- AgZnSO4F (C2/c, no. 15): SevenNet-l3i5 (machine-learned potential) volume 12.8 Å³ per atom
- IrSb2 (Pnnm, no. 58): r2SCAN volume 22.7 Å³ per atom
- ZrTiInN (P63mc, no. 186): r2SCAN volume 15.9 Å³ per atom
- YCrNbO7 (P-1, no. 2): r2SCAN+rVV10 volume 13.2 Å³ per atom
- LiFeP (P4/nmm, no. 129): rev-vdW-DF2 volume 13.1 Å³ per atom
- MnV3Se6 (R3): r2SCAN volume 20.4 Å³ per atom
- LiNbSeS (Pnma, no. 62): r2SCAN+rVV10 volume 16.8 Å³ per atom
- SrAs2SeS3 (P1): MACE-MPA-0 (machine-learned potential) volume 28.8 Å³ per atom
- SrPt2Si (P6222, no. 180): r2SCAN volume 20.3 Å³ per atom
- MgRh6As4 (P-6m2, no. 187): r2SCAN volume 15.2 Å³ per atom; vs lab value: volume = 15.03 Å³/atom (diffraction)
- VRu3 (Pm-3m, no. 221): HSE06 volume 13.2 Å³ per atom
- LuWO4 (P2/c, no. 13): HSE06 volume 11.8 Å³ per atom
- AlScIn2N4 (C2/m, no. 12): PET-OMat-S+D3(BJ) (machine-learned potential) volume 11.2 Å³ per atom
- ScZn3 (P63/mmc, no. 194): TPSS volume 15.8 Å³ per atom
- RaLaCo2O5 (C2/m, no. 12): r2SCAN+U volume 14.1 Å³ per atom
- γ-CuTi-type TiAg, uniaxially strained by -0.8% along [110]: r2SCAN volume 17.1 Å³ per atom; vs lab value: unstrained TiAg (P4/mmm): volume = 17.17 Å³/atom (diffraction)
- NaCaCrVO4 (P2/m, no. 10): r2SCAN volume 10.8 Å³ per atom
- cobalt digermanide (C2/m, no. 12), biaxial ε_∥ = +2%, (001) plane: PBEsol volume 14.4 Å³ per atom
- CuAlSeS (I212121, no. 24): HSE06 volume 20.2 Å³ per atom
- ZnCd2SSe2 (P3m1, no. 156): r2SCAN volume 20.7 Å³ per atom
- La3PdGe3 (C2/m): r2SCAN volume 25.4 Å³ per atom
- ordered HfS0.5Te1.5 (C2/m, no. 12), biaxial ε_∥ = +2%, (100) plane: r2SCAN+D3(BJ) volume 31.0 Å³ per atom
- Nb3P (P42/n, no. 86): r2SCAN volume 16.4 Å³ per atom
- TiCrIr6 (P4/mmm, no. 123): r2SCAN (remark: doubtful) volume 14.0 Å³ per atom
- RbBiTe2 (R-3m, no. 166): PET-OMat-S (machine-learned potential) volume 40.0 Å³ per atom
- HfV2Pd9 (P4/mmm, no. 123): r2SCAN volume 15.0 Å³ per atom
- Sr5Ru2O9 (I4/mmm, no. 139): r2SCAN volume 14.3 Å³ per atom
- TiSe2 (P63mc), +1.6% biaxial strain in the (0001) plane: rVV10 volume 23.3 Å³ per atom; vs lab value: unstrained TiSe2 (P-3m1): volume = 21.60 Å³/atom (diffraction)
- Cu3Ag (P-1, no. 2): r2SCAN volume 13.0 Å³ per atom
- V4O3F9 (P1): r2SCAN+U volume 12.5 Å³ per atom
- FrFeP (C2/m, no. 12): r2SCAN+rVV10 volume 32.0 Å³ per atom
- Mo2Mn4Al3C3 (C2/c, no. 15): r2SCAN volume 11.9 Å³ per atom